When NaCl (Fm-3m) is measured, the linear thermal expansion coefficient is 38.9 10⁻⁶/K, the Grüneisen parameter is 1.59 (3-layer polytype, from expansion and compressibility, Cv taken as 3R), the heat capacity is 49.71 J/(mol K) (298 K) and the standard entropy is 72.38 J/(mol K) (298 K). When rock-salt NaCl (Fm-3m) is calculated with LDA, the mean coefficient of linear thermal expansion at T = 300 K is 32.02 ppm/K, the average Grüneisen parameter at 300 K is 1.612, the Cp at 300 K is 49.64 J/(mol K) and the S(298.15 K) is 68.04 J/(mol K).
We ran r2SCAN on MoIr3 (Pm-3m) and found that its mean coefficient of linear thermal expansion at T = 300 K is 6.894 ppm/K, its average Grüneisen parameter at 300 K is 2.678, its Cp at 300 K is 99.20 J/(mol K) and its S(298.15 K) is 139.36 J/(mol K).
When Ti4Pt4Si3Ge (P-43m) is calculated with PBEsol, the mean coefficient of linear thermal expansion at T = 300 K is 6.484 ppm/K, the average Grüneisen parameter at 300 K is 1.555, the Cp at 300 K is 271.3 J/(mol K), the S(298.15 K) is 325.6 J/(mol K) and the optical anisotropy Δn (ne − no) is 0.000.
Experimentally, SrO (Fm-3m) has a linear thermal expansion coefficient of 14 10⁻⁶/K (ceramic), a Grüneisen parameter of 1.743 (rock salt, 298 K, thermodynamic, from expansion, bulk modulus and heat capacity), a heat capacity of 45.4 J/(mol K) (300 K) and a standard entropy of 54.4 J/(mol K) (298 K). When rock-salt strontia (SrO) (Fm-3m) is calculated with PBEsol, the mean coefficient of linear thermal expansion at T = 300 K is 12.82 ppm/K, the average Grüneisen parameter at 300 K is 1.634, the Cp at 300 K is 45.80 J/(mol K) and the S(298.15 K) is 55.04 J/(mol K).
We ran r2SCAN on Ba2GaNbO6 (Fm-3m) and found that its mean coefficient of linear thermal expansion at T = 300 K is 9.138 ppm/K, its average Grüneisen parameter at 300 K is 1.813, its Cp at 300 K is 205.9 J/(mol K) and its S(298.15 K) is 217.0 J/(mol K).
We ran PBEsol on YScS2 (P4/mmm) and found that its mean coefficient of linear thermal expansion at T = 300 K is 12.56 ppm/K, its average Grüneisen parameter at 300 K is 1.957, its Cp at 300 K is 94.04 J/(mol K) and its S(298.15 K) is 115.64 J/(mol K).
When NiPd3Si8 (Pm-3m) is calculated with PET-OMAD-S (machine-learned potential), the mean coefficient of linear thermal expansion at T = 300 K is 9.121 ppm/K, the average Grüneisen parameter at 300 K is 1.504, the Cp at 300 K is 271.1 J/(mol K) and the S(298.15 K) is 322.3 J/(mol K).
When PtInSn (F-43m) is calculated with r2SCAN, the mean coefficient of linear thermal expansion at T = 300 K is 11.26 ppm/K, the average Grüneisen parameter at 300 K is 1.999, the Cp at 300 K is 75.09 J/(mol K) and the S(298.15 K) is 127.59 J/(mol K).